compound  space group  system  functional  remark  result  experimental value
HgGeSb2  I-42d  -  r²SCAN+rVV10  -  E above hull 97 meV per atom; atomisation energy per atom 2.50 eV per atom; electronic density of states at the Fermi level N(E_F) 0.02 per eV per atom; bare electronic specific heat coefficient γ 0.24 mJ/(mol K²); density 6.92 g/cm³; E_form (SOC) 0.077 eV per atom  -
CoNi6Sb  P4/mmm  -  DFT (r2SCAN)  -  E above hull 54 meV per atom; atomisation energy per atom 4.42 eV per atom; electronic density of states at the Fermi level N(E_F) 0.81 per eV per atom; bare electronic specific heat coefficient γ 15.36 mJ/(mol K²); density 9.51 g/cm³; E_form (SOC) -0.015 eV per atom  -
ReFe  Pmma  -  PBEsol+DMFT  -  electronic specific heat coefficient 5.984 mJ/(mol K²)  -
co-substituted AuGa2 (Cu on 2/7 Au sites, Bi on 6/14 Ga sites)  -  -  DFT (r2SCAN)  it fails the test of stability  relative volume change upon formation from the pure elements -0.90 %; formation energy relative to the pure elements -0.0328 eV/atom; E(compound) − E(competing phases) 0.1114 eV/atom  -
YPu4O10  I4/m  -  r²SCAN+U  -  E above hull 9 meV per atom; electronic density of states at the Fermi level N(E_F) 0.26 per eV per atom; bare electronic specific heat coefficient γ 9.2 mJ/(mol K²); density 10.48 g/cm³; total DOS at the Fermi energy calculated with SOC 0.28 per eV per atom  -
Sr2Cu(AsO4)2  C2/m  -  DFT (r2SCAN)  -  S_vib(50 K) 29 J/(mol K); S_vib(100 K) 91 J/(mol K); S_vib(200 K) 205 J/(mol K); S_vib(298 K) 295 J/(mol K); S_vib(600 K) 488 J/(mol K); S_vib(1000 K) 644 J/(mol K)  -
V5In  Cmmm  -  DFT (r2SCAN)  -  E above hull 17 meV per atom; atomisation energy per atom 4.30 eV per atom; electronic density of states at the Fermi level N(E_F) 0.59 per eV per atom; bare electronic specific heat coefficient γ 8.28 mJ/(mol K²); density 6.86 g/cm³  -
Ru2NiAl3  P4/mmm  at the lattice parameters of Ru2RhAl3  PBEsol+DMFT  -  electronic specific heat coefficient 7.470 mJ/(mol K²)  -
BaIn(AsO4)2  C2/m  -  DFT (r2SCAN)  -  E above hull 117 meV per atom; atomisation energy per atom 4.48 eV per atom; electronic density of states at the Fermi level N(E_F) 0.36 per eV per atom; bare electronic specific heat coefficient γ 10.3 mJ/(mol K²); density 4.68 g/cm³  -
Hf4ZnGaC2  P-6m2  -  DFT (r2SCAN)  -  E above hull 70 meV per atom; atomisation energy per atom 6.35 eV per atom; electronic density of states at the Fermi level N(E_F) 0.37 per eV per atom; bare electronic specific heat coefficient γ 6.96 mJ/(mol K²); density 11.14 g/cm³; E_form (SOC) -0.727 eV per atom  -
Ti2MoZr6N3  C2/m  -  PBEsol+DMFT  -  electronic specific heat coefficient 28.79 mJ/(mol K²)  -
epsilon-CoSi  -  -  DFT (r2SCAN)  -  E above hull 0.0 meV per atom; atomisation energy per atom 5.18 eV per atom; electronic density of states at the Fermi level N(E_F) 0.14 per eV per atom; bare electronic specific heat coefficient γ 0.68 mJ/(mol K²); density 6.86 g/cm³  Sommerfeld coefficient 1.1 mJ/(mol K²) (B20), density 6.5 g/cm³ (B20)
MgPtO3  R3c  -  harmonic phonons in HSE06 (as a correction to r²SCAN's)  -  HSE06 vibrational entropy S_vib at 298 K 75.0 J/(mol K); heat capacity at 298 K in the harmonic approximation (HSE06) 88.0 J/(mol K); upper-to-lower edge frequency ratio of the lowest phonon band gap (HSE06, 1 if no gap) 1.1; highest Γ-point phonon frequency without LO-TO splitting (HSE06) 690 cm-1; HSE06 imaginary soft-mode frequency (most negative value, 0 if none) 0 cm-1; HSE06 frequency of the softest zone-centre optic mode (negative when imaginary) 206 cm-1  -
Sc9Ni5Ge8  Immm  -  DFT (r2SCAN)  -  isochoric heat capacity C_V at T = 50 K 119 J/(mol K); isochoric heat capacity C_V at T = 100 K 319 J/(mol K); isochoric heat capacity C_V at T = 200 K 471 J/(mol K); isochoric heat capacity C_V at T = 298 K 510 J/(mol K); isochoric heat capacity C_V at T = 600 K 539 J/(mol K); isochoric heat capacity C_V at T = 1000 K 546 J/(mol K)  -
V2CrS4Se2  P3m1  (0001) biaxial strain, ε_∥ = +2.25%, ε_⊥ = 0  PBEsol+DMFT  -  electronic specific heat coefficient 29.268 mJ/(mol K²)  -
Na3BiO4  P2/c  -  DFT (r2SCAN)  -  S_vib(50 K) 12.0 J/(mol K); S_vib(100 K) 45.6 J/(mol K); S_vib(200 K) 120.8 J/(mol K); S_vib(298 K) 182.4 J/(mol K); S_vib(600 K) 308.8 J/(mol K); S_vib(1000 K) 407.2 J/(mol K)  -
Sc2Pd2PBiO2  P4mm  -  PBEsol+DMFT  -  electronic specific heat coefficient 11.816 mJ/(mol K²)  -
GdFeB4  Pbam  -  PBEsol+DMFT at 600 K with a fixed double counting  -  percentage of magnetic-ion-derived states at the poorer edge of the DMFT gap E_g, reported as 0 if E_g is zero or set by a wide band 0.00 %; electronic heat capacity coefficient by DMFT 10.26 mJ/(mol K²)  -
Ca3Mo2O7  Cc  -  r²SCAN+U, quasi-harmonic to first order, at constant pressure, with the electrons' part, if any  -  heat capacity at constant pressure at 300 K (r2SCAN+U) 241 J/(mol K)  -
KCuTiSeS2  P21/m  -  DFT (r2SCAN)  -  E above hull 1 meV per atom; atomisation energy per atom 4.24 eV per atom; electronic density of states at the Fermi level N(E_F) 0.08 per eV per atom; bare electronic specific heat coefficient γ 1.08 mJ/(mol K²); density 3.79 g/cm³  -
SnGeSi2O8  Cmmm  -  DFT (PBEsol)  -  lowest Γ-point phonon frequency excluding acoustic modes (imaginary reported as negative) 154.7 cm-1; mean high-frequency relative permittivity 3.985; average linear CTE at 300 K 4.792 ppm/°C; Grüneisen parameter at 300 K 1.195; heat capacity at constant pressure (300 K) 198.6 J/(mol K); absolute entropy at 298.15 K 150.5 J/(mol K)  -
NbNi2Ir  Pmmn  -  DFT (r2SCAN)  -  E above hull 28 meV per atom; atomisation energy per atom 6.12 eV per atom; electronic density of states at the Fermi level N(E_F) 0.40 per eV per atom; bare electronic specific heat coefficient γ 3.80 mJ/(mol K²); density 12.78 g/cm³; E_form (SOC) -0.408 eV per atom  -
EuAl2S4  Cccm  -  DFT (r2SCAN)  -  S_vib(50 K) 21.0 J/(mol K); S_vib(100 K) 62.3 J/(mol K); S_vib(200 K) 136.5 J/(mol K); S_vib(298 K) 193.2 J/(mol K); S_vib(600 K) 305.9 J/(mol K); S_vib(1000 K) 392.7 J/(mol K)  -
FePt3Zn2  P4/mmm  -  DFT (r2SCAN)  -  E above hull 53 meV per atom; atomisation energy per atom 4.59 eV per atom; electronic density of states at the Fermi level N(E_F) 0.43 per eV per atom; bare electronic specific heat coefficient γ 6.12 mJ/(mol K²); density 15.05 g/cm³; E_form (SOC) -0.453 eV per atom  -
Y2AgGe  Amm2  -  DFT (r2SCAN)  -  E above hull 59 meV per atom; atomisation energy per atom 4.41 eV per atom; electronic density of states at the Fermi level N(E_F) 0.45 per eV per atom; bare electronic specific heat coefficient γ 4.24 mJ/(mol K²); density 6.16 g/cm³  -
YScPt  P-62m  -  DFT (r2SCAN)  -  E above hull 29 meV per atom; atomisation energy per atom 5.64 eV per atom; electronic density of states at the Fermi level N(E_F) 1.03 per eV per atom; bare electronic specific heat coefficient γ 7.26 mJ/(mol K²); density 8.06 g/cm³; E_form (SOC) -1.032 eV per atom  -
Ta2GaC MAX phase  -  -  DFT (r2SCAN)  -  isobaric heat capacity at 300 K 85.2 J/(mol K); mass-specific heat capacity at 300 K 0.192 J/(g K); electronic heat capacity 1.2 J/(mol K)  -
fluorite-type LuH2  -  -  DFT (r2SCAN)  -  electron–phonon mass-enhancement parameter λ 0.32; relative contribution of the three lowest phonon branches to λ 75 %; superconducting T_c 0.00 K; anisotropic superconducting transition temperature 0.00 K; renormalized Sommerfeld coefficient γ_0(1 + λ_ep) 1.7 mJ/(K² mol of formula units); N(E_F) for both spins 0.18 per eV per atom  Sommerfeld coefficient 2.1 mJ/(mol K²) (with about 5% of lutetium metal in the powder, below 7 K, from the heat capacity, on cold-pressed powders)
Cu3Al  I4/mmm  -  DFT (r2SCAN)  -  E above hull 2 meV per atom; atomisation energy per atom 4.02 eV per atom; electronic density of states at the Fermi level N(E_F) 0.31 per eV per atom; bare electronic specific heat coefficient γ 2.88 mJ/(mol K²); density 7.50 g/cm³  -
BaRu2Sb2  Fmmm  -  PBEsol+DMFT  -  electronic specific heat coefficient 4.550 mJ/(mol K²)  -
Rb2NaRhH6  P-3m1  -  DFT (r2SCAN)  -  S_vib(50 K) 38 J/(mol K); S_vib(100 K) 87 J/(mol K); S_vib(200 K) 154 J/(mol K); S_vib(298 K) 204 J/(mol K); S_vib(600 K) 320 J/(mol K); S_vib(1000 K) 426 J/(mol K)  -
ordered Hf0.5Ti0.5MoN2 (010) surface  C2/m  4.3 Å thick film  PBEsol+DMFT  -  electronic specific heat coefficient 7.328 mJ/(mol K²)  -